{"formula": "Ba2MnNbO6", "sg": "I4/mmm", "xc": "r2SCAN+U+rVV10", "ρ [g/cm3]": 6.47}
{"formula": "LuTe", "sg": "P-6m2", "xc": "r2SCAN+rVV10, from the Fermi surface", "⟨ħω_p⟩ [eV]": 2.96}
{"formula": "Pb4AsSe3", "sg": "R-3m", "xc": "r2SCAN with the coupling to phonons", "γ (r2SCAN) [mJ/(mol K²)]": 16.87}
{"formula": "indium antimonate", "sg": "No. 13", "xc": "r2SCAN+rVV10", "ρ [g/cm3]": 6.95, "signed distance to the hull of all other phases (positive above) [meV per atom]": 8, "cohesive energy (E_coh) [eV atom⁻¹]": 4.59, "experiment": "InSbO4 (tetragonal, P42/mnm): density = 6.89 g/cm³ (calculated from lattice parameters)"}
{"formula": "Mn2SnAs2", "sg": "No. 164", "xc": "r2SCAN+rVV10", "ρ [g/cm3]": 5.82, "cohesive energy (E_coh) [eV atom⁻¹]": 3.53}
{"formula": "SrMn4Bi5", "sg": "No. 194", "xc": "DFT (r2SCAN)", "ΔE_f [eV atom⁻¹]": -0.21}
{"formula": "SrTaSbO6", "sg": "No. 149", "xc": "DFT (r2SCAN)", "ρ [g/cm3]": 6.17, "signed distance to the hull of all other phases (positive above) [meV per atom]": 54, "cohesive energy (E_coh) [eV atom⁻¹]": 5.89}
{"formula": "rutile-type silicon dioxide", "xc": "AM05", "volume [A^3/atom]": 7.9, "experiment": "volume = 7.75 Å³/atom (diffraction)"}
{"formula": "Ba2Sb", "sg": "No. 139", "xc": "r2SCAN+rVV10", "solar absorptivity of a planar surface [%]": 68, "localized surface plasmon resonance quality factor −ε_1/ε_2 at 633 nm": 0.00, "R at 633 nm [%]": 33, "light transmittance τ_v of a layer of thickness 10 nm under daylight illumination [%]": 40, "variation of reflectance R with polarisation at 633 nm [points]": 7, "second-largest principal plasma energy ħω_p as a fraction of the largest": 1}
{"formula": "AgNb2Se4", "sg": "No. 156", "xc": "r2SCAN+D4", "ΔE_f [eV atom⁻¹]": -0.83}
{"formula": "Ge2SeTe", "sg": "Cm", "case": "(010) surface, 8.1 Å film", "xc": "WC", "conduction band minimum below the vacuum level [eV]": 4.06}
{"formula": "Ag5Hg2Cl9", "sg": "No. 12", "case": "gap: HSE06, wavelength: 589, thickness: 500", "xc": "an independent-particle absorption spectrum (r2SCAN, shifted to HSE06's gap)", "calculated energy of the absorption threshold above the fundamental gap [eV]": 1.08, "spread of the absorption onset energy E_onset between polarisations [eV]": 0.52, "abs. coeff. (589 nm) [per μm]": 0.00, "maximum theoretical power conversion efficiency (PCE) of a solar absorber layer 500 nm thick [%]": 3.9, "n at 589 nm": 2.06, "optical anisotropy Δn (589 nm)": 0.238}
{"formula": "P-gold monobromide", "xc": "r2SCAN+D4", "electron effective mass in the lightest direction [m_0]": 0.61, "maximum directional electron effective mass [m_0]": 0.71, "electron density-of-states effective mass [m_0]": 0.68, "energy of the next band above the CBM at the same k-point, relative to the CBM [eV]": 1.25, "smallest vertical gap to the next band up among states near the conduction band edge [eV]": 0.78, "minimum eigenvalue of the hole effective-mass tensor [m_0]": 0.52}
{"formula": "NbVC", "sg": "No. 156", "xc": "DFT (PBEsol)", "volume [A^3/atom]": 12.2}
{"formula": "LiYAl2", "sg": "No. 123", "xc": "DFT (r2SCAN)", "volume [A^3/atom]": 20.2}
{"formula": "Zn2HfGeO6", "sg": "No. 146", "case": "germanium-site niobium, substitution level 1/4", "xc": "DFT (PBEsol)", "remark": "doubtful", "maximum atom-resolved spin moment [μ_B]": 0.616}
{"formula": "LiGdO2", "sg": "C2/m", "xc": "DFT (r2SCAN)", "volume [A^3/atom]": 11.5}
{"formula": "Li4H", "sg": "No. 164", "xc": "r2SCAN+rVV10", "volume [A^3/atom]": 15.1}
{"formula": "Sn2S3Se", "sg": "No. 8", "case": "2D sheet, 1-layer", "xc": "r2SCAN+D3(BJ)", "cleavage energy [J m-2]": 0.28}
{"formula": "In4Sb3As", "sg": "P-43m", "xc": "PET-OMAD-S (machine-learned potential)", "bulk modulus [GPa]": 43}
{"formula": "potassium calcium chloride", "sg": "No. 63", "xc": "DFT (r2SCAN)", "volume [A^3/atom]": 27.6}
{"formula": "AcVO3", "sg": "No. 221", "xc": "r2SCAN+U", "ρ [g/cm3]": 8.61, "signed distance to the hull of all other phases (positive above) [meV per atom]": 17}
{"formula": "titanium orthosilicate", "sg": "No. 119", "xc": "DFT (PBEsol)", "ΔE_f [eV atom⁻¹]": -2.92}
{"formula": "Y2MgCdSn2", "sg": "Immm", "case": "no spin", "xc": "DFT (r2SCAN)", "ρ [g/cm3]": 6.01, "total DOS at the Fermi energy [per eV per atom]": 0.296}